Computed values

A (0 0 1)-oriented surface of CuGaOS (P2_1/c) (film 14.7 angstroms in thickness) was studied in HSEsol, where its surface electron affinity χ equals 3.89 eV.
A sheet of Sn4Se3Te (on the lattice of Ge4Se3Te) was studied in HSEsol (remark: doubtful: the cells may differ in a second way, such as a distortion that only some of them made, so their differences needn't come from the stated change), where its electron affinity χ equals 3.28 eV.
Within r2SCAN meta-GGA, a (1 0 0)-oriented surface of Pb5SSe2Te2 (Imm2) (film 8.8 angstroms in thickness) is found to have a surface electron affinity χ of 3.66 eV.
Within TASK, a 2D slab of GeInTe (R-3m) (1L) is found to have a surface electron affinity χ of 4.60 eV.
A 2D slab of BrHHfS was studied in DFT-LDA (remark: doubtful), where its electron affinity χ equals 4.47 eV.
Within HSE06 hybrid DFT, a sheet of HfZrVS6 is found to have an electron affinity χ of 5.66 eV.
Within r2SCAN meta-GGA, the (001) surface of Cu3PSe3S (Cm) (ending in half a plane of Cu over Se, from the bulk band edges) is found to have a surface electron affinity χ of 4.26 eV.
A (1 0 0)-oriented surface of AsIn3P2 (Pmn2_1) (film 8.4 angstroms in thickness) was studied in DFT-LDA, where its surface electron affinity χ equals 4.14 eV.
A (11-20)-oriented surface of BaGaGeH (P3m1) (film 6.5 angstroms in thickness) was studied in HISS+SOC, where its surface electron affinity χ equals 3.48 eV.
Within r2SCAN+rVV10, a (1 0 0)-oriented surface of GeNa3Te3 (P2_1/c) (top layer Na, then Te, from the bulk band edges) is found to have a surface electron affinity χ of 2.84 eV.
A (11-20)-oriented surface of AlGeP (P3m1) (top layer AlGeP, then AlGeP, from the bulk band edges) was studied in r2SCAN meta-GGA, where its surface electron affinity χ equals 3.99 eV.
A (1 1 0)-oriented surface of rock salt OZn (Fm-3m) (film 7.6 angstroms in thickness) was studied in HSE03, where its surface electron affinity χ equals 4.87 eV. Experiment gives OZn (P63mc) a surface electron affinity of 4.5 eV.
A (10-10)-oriented surface of paralstonite BaC2CaO6 (top layer O, then O and Ca, from the bulk band edges) was studied in HSE06 hybrid DFT, where its surface electron affinity χ equals 1.37 eV.
Within r2SCAN+rVV10, the (011) surface of Pr6RuBr10 (P-1) (ending in Br over Br (out of PrBr), Br, Pr, Pr (out of PrBr) and PrBr, from the bulk band edges) (remark: 4f levels left out) is found to have a surface electron affinity χ of 3.70 eV.
Within r2SCAN+rVV10, the (001) surface of Cs6GaSb3 (P21/m) (ending in Cs over Cs and Sb, from the bulk band edges) is found to have a surface electron affinity χ of 0.87 eV.
Within HSE06 hybrid DFT, the (0001) surface of MnInGaF6 (P312) (ending in half a plane of In over 3 F, from the bulk band edges) is found to have a surface electron affinity χ of 2.07 eV.
A (1 0 0)-oriented surface of GeSi3 (Pmmn) (H-passivated thin film, t = 7.8 Å) was studied in HSE06 hybrid DFT, where its surface electron affinity χ equals 3.20 eV.
Within r2SCAN meta-GGA, a (1 0 0)-oriented surface of Al5As3P2 (C2) (film 8.8 angstroms in thickness) is found to have a surface electron affinity χ of 4.62 eV.
Within r2SCAN+rVV10, a (0 0 1)-oriented surface of BiS3Sb (Pnma) (top layer S, then Sb, from the bulk band edges) is found to have a surface electron affinity χ of 4.32 eV.
The (100) surface of Ca2TeO5 (C2/c) (ending in Ca over 2 O, from the bulk band edges) was studied in r2SCAN meta-GGA, where its surface electron affinity χ equals 1.26 eV.
Within r2SCAN+rVV10, a (0 0 1)-oriented surface of Ag2Al2SeTe3 (C2) (top layer Te, then Al, from the bulk band edges) is found to have a surface electron affinity χ of 3.93 eV.
The (010) surface of Cd2ZnS2Te (Cm) (4.1 Å film) was studied in BEEF-vdW, where its surface electron affinity χ equals 3.81 eV.
Within DFT-LDA, a (0 0 1)-oriented surface of BaSe3 (Cmcm) (film 8.8 angstroms in thickness) is found to have a surface electron affinity χ of 3.95 eV.
A (0 0 1)-oriented surface of Br3CdRb (Pnma) (top layer Br, then Rb, from the bulk band edges) was studied in r2SCAN+rVV10, where its surface electron affinity χ equals 3.01 eV.
A (0 0 1)-oriented surface of wolframite-type InO4V (top layer O, then O, from the bulk band edges) was studied in r2SCAN meta-GGA, where its surface electron affinity χ equals 6.52 eV.
A (10-10)-oriented surface of CoNa6Se4 (P6_3mc) (top layer Na, then 2 Na, from the bulk band edges) was studied in r2SCAN meta-GGA, where its surface electron affinity χ equals 1.73 eV.
A (0 1 0)-oriented surface of Cs5FeO4 (P2_1/c) (top layer Cs, then Cs and Cs, from the bulk band edges) was studied in HSE06 hybrid DFT (remark: The ionisation energy lies outside the usual range, so it may be wrong), where its surface electron affinity χ equals -0.76 eV.
Within r2SCAN+rVV10, the (210) surface of rock-salt PbTe (Fm-3m) (ending in half a plane of PbTe over PbTe, from the bulk band edges) is found to have a surface electron affinity χ of 3.77 eV. Experimentally, PbTe (Fm-3m) has a surface electron affinity of 4.6 eV (photoemission).
Within r2SCAN meta-GGA, a (1 0 3)-oriented surface of F2Fe2OSe2Sr2 (I4/mmm) (top layer Se, then F, from the bulk band edges) is found to have a surface electron affinity χ of 3.21 eV.
A (2 1 0)-oriented surface of O4SiZn2-III (Pnma) (top layer O, then Zn and O, from the bulk band edges) was studied in HSE06 hybrid DFT, where its surface electron affinity χ equals 3.87 eV.
Within r2SCAN+U, the (010) surface of AgMnPO4 (P-1) (ending in Ag over O (out of AgO), Ag (out of AgO) and PO, from the bulk band edges) is found to have a surface electron affinity χ of 3.36 eV.
A 2D slab of MoS3SeW (uniaxial strain ε_yy = +1%, y in-plane and ⊥ shortest lattice vector) was studied in DFT (PBEsol) (remark: doubtful), where its electron affinity χ equals 4.25 eV.